Calculated properties

crystal  space group  lab value  theory  theoretical spin-orbit-corrected direct band-gap energy [eV]
MgPo  F-43m  -  r2SCAN+rVV10  1.02
Bi2TeO5  P21/c  Bi2TeO5 (Aem2): band gap = 3.21 eV  DFT-r2SCAN  2.20
Cl14Rb6Sn3  P3  -  r2SCAN+rVV10  1.87
BiHgO4Y  C2/m  -  DFT-r2SCAN  2.32
HgNa2O8S2  C2/c  -  DFT-r2SCAN  3.45
Cs2S4W  Pnma  -  r2SCAN+rVV10  2.39
Cl5Cs2HgRb  Cmc2_1  -  r2SCAN+rVV10  2.56
RbKTe  Pnma  -  r2SCAN+rVV10  2.29
I7Nb3Te  P6_3mc  -  r2SCAN+rVV10  0.61
AuPa(PO4)2  C2/m  -  DFT-r2SCAN  1.30
BiCa2GaO6  P2_1/c  -  DFT-r2SCAN  2.05
GeO5PbSr  C2/c  -  DFT-r2SCAN  2.12